Within r2SCAN, TiTaN2 in P4/mmm is found to have a calculated band gap of 0.00 eV.
the uranium bismuth oxide UBi2O6 in P-3m1, #164 (+2% biaxial strain in the (0001) plane) was studied in r2SCAN (remark: doubtful: two programs disagree under PBEsol), where its direction-averaged hole mass mh (harmonic mean) equals 1.636 m0.
Within r2SCAN, the Ba-Sc-Mg-Sn compound BaScMgSn2 in I-4m2, #119 is found to have a volume-normalised absorption cross-section of a small spherical particle in water over 400–700 nm of 14 μm²/μm³ and a volume-normalised absorption cross-section of a small spherical particle in water over 700–1350 nm of 5.0 μm²/μm³.
CrOF in Cmcm, #63 was studied in r2SCAN+U+rVV10, where its zz component of the Cr electric-field-gradient tensor in its principal axis system equals 1.32 ×10²¹ V/m², its chromium electric field gradient (EFG) asymmetry parameter equals 0.12, its Cr quadrupolar coupling constant CQ (absolute value) equals 4.79 MHz, its highest zero-field quadrupole resonance frequency of the Cr nuclei equals 2.40 MHz, its zz component of the O electric-field-gradient tensor in its principal axis system equals 1.95 ×10²¹ V/m² and its oxygen electric field gradient (EFG) asymmetry parameter equals 0.79.
Within r2SCAN, a (0001) slab of vanadium aluminum carbide V5Al2C3 in R-3m, #166 (terminated by Al over V and C) is found to have a WF of 4.19 eV.
hexagonal MgB2 (pH: 7) was studied in a Pourbaix diagram (r2SCAN, with tabulated energies of ions and oxides), where its ΔG_pbx (pH 7, 1.23 V) equals 6.52 eV per atom, its fraction of non-O, non-H atoms dissolved or released as gas at pH 7 and 1.23 V equals 100 % and its volume of oxygen-bearing solid decomposition products relative to the original volume at 1.23 V and pH 7 equals 0.0.
Ba2Ag3InGa4 in P-4m2 was studied in r2SCAN, where its In 5p orbital occupancy per atom equals 2.3, its centre of gravity of the occupied In 5p states with respect to the Fermi energy equals -3.11 eV, its Ga 4s orbital occupancy per atom equals 1.4, its centre of gravity of the occupied Ga 4s states with respect to the Fermi energy equals -5.92 eV, its Ga 4p orbital occupancy per atom equals 2.5 and its centre of gravity of the occupied Ga 4p states with respect to the Fermi energy equals -2.23 eV.
the V-W-Mo compound VW4Mo2 in P-1, #2 was studied in r2SCAN, where its density of states at the Fermi level with spin-orbit coupling equals 0.40 per eV per atom.
Within WC, the zirconium titanium silicide ZrTiSi in P4/nmm, #129 is found to have a cell volume per atom of 17.2 Å3/atom.
Within r2SCAN, the Ca-Ir-Ga compound CaIr2Ga9 in P6/mmm, #191 is found to have a zz component of the Ca electric-field-gradient tensor in its principal axis system of -0.48 ×10²¹ V/m², a calcium electric field gradient (EFG) asymmetry parameter of 0.00, a Ca quadrupolar coupling constant CQ (absolute value) of 0.473 MHz and a highest zero-field quadrupole resonance frequency of the Ca nuclei of 0.101 MHz.
Within r2SCAN+rVV10, the bismuth gallium tin telluride Bi2GaSnTe6 in P-1, #2 is found to have a calculated min. direct gap of 0.32 eV.
the strontium magnesium fluoride SrMgF4 in P2_1, #4 was studied in r2SCAN, where its calculated band gap equals 7.72 eV.
Within r2SCAN, the Cr-Pd-In compound CrPd14In in P4/mmm, #123 is found to have an enthalpy of formation of -0.16 eV per atom.
Within r2SCAN, the Ta-W compound Ta4W3 in I4/mmm, #139 is found to have an incompressibility of 243 GPa.
the copper magnesium oxide CuMg5O6 in C2/m, #12 was studied in GW (G0W0 from r2SCAN), where its Z_VBM equals 0.70 and its spectral weight of the quasiparticle peak at the CBM equals 0.68.
K4NaCe3O8 in R-3m was studied in r2SCAN+U, where its average volume of potassium atoms by Bader partitioning equals 19.3 Å3, its average volume of sodium atoms by Bader partitioning equals 8.7 Å3, its average volume of cerium atoms by Bader partitioning equals 16.9 Å3 and its average volume of oxygen atoms by Bader partitioning equals 16.8 Å3.
RaMn2O9P2 in C2, #5 was studied in r2SCAN + SOC, where its magneto-crystalline anisotropy energy density K_MCA equals 0.36 MJ/m³, its E_MAE equals 0.22 meV per magnetic atom, its magnetic hardness parameter equals 1.38, its theoretical limit of the magnetic energy product (BH)_max equals 47 kJ/m³ and its magnetic polarization J (spin only) equals 0.49 T.
Within r2SCAN+rVV10, Sn3Ti2Se7Te3 in P3m1 (remark: doubtful: two programs disagree under rev-vdW-DF2) is found to have a c-axis lattice parameter of 31.87 angstrom.
the Ta-Nb-Mn-In compound Ta5Nb3Mn4In4 in I4mm, #107 was studied in PBEsol, where its cell volume per atom equals 16.6 Å3/atom.
BaCdSiSe4 in Ama2 was studied in HSE06, where its calculated min. direct gap equals 3.04 eV and its calculated Eg^SOC equals 3.01 eV.
Within r2SCAN, MnCoNiGa in F-43m is found to have a cell volume per atom of 11.8 Å3/atom.
Within r2SCAN, K2NiF4-type Ca2SiO4 is found to have a root mean square atomic displacement (Ca, ∥ c, 298 K) of 0.061 angstrom, a u_rms of Ca perpendicular to c at 298 K of 0.071 angstrom, a root mean square atomic displacement (Si, ∥ c, 298 K) of 0.055 angstrom, a u_rms of Si perpendicular to c at 298 K of 0.052 angstrom, a root mean square atomic displacement (O, ∥ c, 298 K) of 0.069 angstrom and a u_rms of O perpendicular to c at 298 K of 0.071 angstrom.
A (101) slab of cerium hafnium oxide CeHf7O16 in P1, #1 was studied in r2SCAN (remark: may be polar), where its γ_surf equals 1.40 J m-2.
Within HSE06 + SOC, p-type conduction in wurtsalt ZrZnN2 is found to have a peak thermoelectric power factor per relaxation time at 300 K of 8.9 ×10¹⁰ W/(m K² s), a peak thermoelectric power factor per relaxation time at 600 K of 32 ×10¹⁰ W/(m K² s) and a peak thermoelectric power factor per relaxation time at 900 K of 69 ×10¹⁰ W/(m K² s).